First-principles data

Formula; Space group; System; Theory; Remark; Calculated widest gap near the Fermi level [eV]; Calculated gap between filled and empty levels [eV]; experiment
Mg2Zn3S5; Cm, #8; -; PBE; -; 2.286; 2.286; -
NiSi3P4; I-42m, #121; indium-for-silicon substitution (InSi) (site 2 of 2), 1 in 12; r2SCAN; -; 0.256; 0.000; -
MgCdZnO3; Cm, #8; -; PBE+D3; -; 0.826; 0.826; -
PbCd2Zn3Se6; Cm, #8; -; HSE06; -; 2.262; 2.262; -
YBi2O4Cl; P4/mmm, #123; sulfur-for-chlorine substitution (SCl), 1 in 4; PBE; doubtful: the moment doesn't fit the electron count, so bands are partly filled on this k-mesh; 0.894; 0.000; undoped YBi2O4Cl (P4/mmm): band gap 2.5 eV (powder, diffuse reflectance)
Ca2PbO4 (dicalcium lead tetraoxide); Pbam, #55; neutral copper in an interstitial position (Cu_i), 28-atom cell; PBEsol+U+D3; -; 0.649; 0.000; undoped Ca2PbO4 (orthorhombic, Pbam): band gap 2.94 eV (powder)
RbLiS; P4/nmm, #129; antimony-for-sulfur substitution (SbS), 1 in 8; LDA; -; 1.694; 0.000; -
CdHgZnTe3; P3m1, #156; neutral mercury-on-tellurium antisite (HgTe) (next to 3 Hg and 1 Zn), under -2.4% of biaxial strain in the (0001) plane (on the ordered crystal's own axes), 24-atom cell; HSE06@PBE; -; 0.822; 0.822; -
SnC; P63mc; N substituting for C (site 2 of 3), 1 in 24; revPBE; doubtful: the moment doesn't fit the electron count, so bands are partly filled on this k-mesh; 0.314; 0.000; -
Be3MgO4; I-42m; -; HSE06; -; 7.715; 7.715; -